Calculated properties

Q: What does r²SCAN+D3(BJ) give for monoclinic In6S2Se2Te5 (space group C2/m)?
A: The E_f is -0.51 eV atom⁻¹.

Q: What does HSE06 with spin–orbit coupling give for YB2C2 (space group P4/mbm)?
A: The intrinsic carrier density at 300 K is 3.5e+21 per cm³, the intrinsic carrier density at 600 K is 3.5e+21 per cm³ and the intrinsic carrier density at 900 K is 3.6e+21 per cm³.

Task: estimate the r2SCAN result for monoclinic Sn2Au2Y (space group P21/m).
Answer: computed energy gap 0.00 eV

Q: What does HSE06 give for trigonal CrLiFr2F6 (space group P-3m1)?
A: The maximum absolute site-projected moment within Cr spheres is 2.42 μB.

Q: What does r2SCAN give for hexagonal Ir2InBa3O9 (space group P63/mmc)?
A: The computed energy gap is 0.00 eV.

Task: estimate the vdW-DF-cx result for rhombohedral AlGa2B2N5 (space group R3m).
Answer: E_f -0.94 eV atom⁻¹

Task: estimate the r²SCAN+U result for trigonal Ti2Cr2Ni2O9 (space group P-3c1).
Answer: atomic volume 9.9 Å3/atom

Task: estimate the r²SCAN+rVV10 result for Ca3SnO(110) [Pm-3m] on top of indium arsenide (110) [F-43m].
Answer: work of separation 0.989 J m⁻², shortest distance across the interface 2.82 Å and interface dipole Δ -1.91 eV

Q: What does r²SCAN+rVV10 give for monoclinic HfMn2Te4 (space group C2/m) (at T = 600 K)?
A: The lattice thermal conductivity along the a axis is 0.66 W/m·K, the lattice thermal conductivity along the b axis is 1.0 W/m·K and the LTC along the c-axis is 0.60 W/m·K.

Task: estimate the r2SCAN result for tetragonal Ga3Ni12W (space group P4/mmm).
Answer: product of resistivity and electron mean free path along the least favourable axis 65.2 ×10⁻¹⁶ Ω m² and current spin polarization 18 %

Task: estimate the r2SCAN result for Sn-119 Moessbauer spectrometry of trigonal Sn2LaBa3O9 (space group P-3m1).
Answer: Sn isomer shift relative to CaSnO3 or SnO2 0.15 mm/s, Sn quadrupole splitting -0.20 mm/s, principal EFG component V_zz at the Sn site 2.47 ×10²¹ V/m² and electric field gradient asymmetry η at the tin nucleus 0.00

Q: What does SevenNet-l3i5 (machine-learned potential) give for tetragonal Ag2Mg3P2Se (space group P4/mmm)?
A: The atomic volume is 18.6 Å3/atom.

Task: estimate the DD-RSH-CAM result for a sulfur vacancy (V_S) in orthorhombic Al5As3S3 (space group Pmm2) (site multiplicity 2, Wyckoff letter h, frac. coords 0.5 0.34 0.27).
Answer: (0/2+) thermodynamic transition level above the valence band edge 1.12 eV, (0/2+) thermodynamic transition level below the conduction band edge 1.55 eV, (-/0) thermodynamic transition level above the valence band edge 2.02 eV, (-/0) thermodynamic transition level below the conduction band edge 0.65 eV, (2-/-) thermodynamic transition level above the valence band edge 2.39 eV and (2-/-) thermodynamic transition level below the conduction band edge 0.28 eV

Task: estimate the r2SCAN result for tetragonal Ru2CeSi2 (space group I4/mmm).
Answer: N_5d(E_F) of Ce in states/(eV·Ce atom) 0.47, N_4f(E_F) of Ce in states/(eV·Ce atom) 1.19, N_4d(E_F) of Ru in states/(eV·Ru atom) 0.40 and N_3p(E_F) of Si in states/(eV·Si atom) 0.20

Task: estimate the vdW-DF3-opt2 result for tetragonal WNa3O4Cl (space group P4/nmm).
Answer: atomic volume 16.5 Å3/atom
Experiment gives WNa3O4Cl (P4/nmm) a volume of 16.83 Å³/atom (293 K, diffraction).

Task: estimate the r²SCAN+U shifted to the HSE06 gap result for rhombohedral Mn2CrTi3P6O24 (space group R3).
Answer: refractive index in the long-wavelength limit 1.85, high-frequency dielectric constant ε_∞ 3.42, RI at 589 nm 1.75, long-wavelength Δn 0.152, Δn at 589 nm 0.170 and E_onset (direct absorption, α = 1/μm) 1.60 eV

Q: What does r2SCAN give for orthorhombic WMnCa2N4 (space group Pmn21)?
A: The Néel temperature T_N is 87 K, the mean-field ordering temperature is 176 K, the Weiss temperature θ_W is -272 K and the magnon bandwidth is 23 meV.

Q: What does r2SCAN give for orthorhombic Zn3LaCa2 (space group Cmmm)?
A: The Im ε_inter at ħω = 3 eV is 6.2 and the Im ε_inter at ħω = 5 eV is 4.0.

Q: What does r2SCAN give for alpha-potassium gadolinium tungstate (at T = 600 K)?
A: The lattice thermal conductivity is 1.5 W/m·K, the lattice thermal conductivity κ_pure of isotopically pure material is 1.5 W/m·K, the polycrystalline lattice thermal conductivity (100 nm grain size) is 1.4 W/m·K, the thermal diffusivity due to phonons is 0.53 mm²/s, the heat capacity at constant volume (C_v) is 2.83 MJ/(m³ K) and the heat-capacity-weighted anharmonic linewidth (% of frequency) is 4.3.

Task: estimate the r2SCAN result for orthorhombic Zn2CuPd6 (space group Fmmm).
Answer: L* 81, CIE 1976 a* coordinate 1, b* 6 and CIELAB chroma 6

Q: What does r²SCAN and r²SCAN+rVV10 give for Y2Ag2Te3S (space group Cm) (remark: signs depend on the cell's orientation)?
A: The Pockels tensor component r51 is -1.15 pm/V, the Pockels tensor component r13 is -0.84 pm/V, the Pockels tensor component r62 is 0.81 pm/V and the Pockels tensor component r21 is 0.03 pm/V.

Q: What does BEEF-vdW give for a tin-on-silicon substitution (Sn_Si) in tetragonal ordered LaFeGe0.5Si0.5 (space group P4mm) (1/4 substitution)?
A: The D(E) averaged from about 0.4 eV below to about 0.4 eV above E_F is 0.926 states/eV per atom.

Q: What does r²SCAN+rVV10 with HSE06 band edges give for Ir(111) on LiF(001) (rock salt structure)?
A: The n-SBH is 7.44 eV.

Task: estimate the r2SCAN result for tetragonal Sn2Co4CuMn (space group P4/mmm) (2/2 superlattice) (remark: doubtful: it relaxed to a cell whose proportions differ from the given one's by over 8%).
Answer: D(E) averaged from about 0.4 eV below to about 0.4 eV above E_F 0.627 states/eV per atom, electron spin polarization in an energy window around E_F -30.35 % and largest local spin magnetic moment μ_spin 3.529 μB